DFT results

compound & symmetry & case & theory & remark & calculated band gap [eV] & experimental value \\
\hline
lacunar spinel Mo$_4$GaS$_8$ & #216 & - & DFT-HSE06 & - & 1.0 & - \\
RaMn2Cm2O7 & I4/mmm & - & r²SCAN+U & - & 0.0 & - \\
Ni2SiO4 & Fd-3m & at 10 GPa & HLE17 & - & 2.0 & - \\
Ag$_2$Mg$_2$Sr & #139 & - & HISS & - & 0.0 & - \\
MnFe$_4$AgSe$_8$ & #216 & - & DFT-PBEsol & not the ground state & 0.0 & - \\
ordered In$_{0.25}$Al$_{0.75}$As & #8 & - & DFT-HSE06 & - & 2.0 & - \\
VMo$_{0.75}$P$_{0.25}$O$_5$ & #85 & disordered solid solution & DFT-HSE06 & - & 2.0 & - \\
tetragonal Cd4SSeTe2 & P-42m & +4.5% shear strain between [001] and [100] & LMBJ & - & 1.6 & - \\
Ga$_2$Rh$_4$MnCr & #123 & - & DFT-r2SCAN & - & 0.0 & - \\
Nb3TeIBr3Cl3 & P3m1 & - & DD-r²SCANH with spin-orbit coupling & - & 1.9 & - \\
HfTaMoSe6 & C2 & - & r²SCAN+rVV10 & - & 0.0 & - \\
delafossite GaCuO$_2$ & #166 & - & HSE12s & - & 2.8 & band gap = 2.55 eV (powder, optical absorption) \\
Hg$_4$BeSSe$_4$ & #160 & - & DFT-HSE06 & - & 0.3 & - \\
monoclinic Cu$_2$SiS$_3$ & - & pressurized to 5 GPa & r²SCAN0 & - & 3.6 & Cu2SiS3 (Cc) at ambient pressure: band gap = 2.56 eV (powder) \\
SiC$_2$N$_4$ & #224 & - & rev-vdW-DF2 & - & 4.0 & - \\
Li2CaI4 & Cmmm & - & optB88-vdW & - & 3.7 & - \\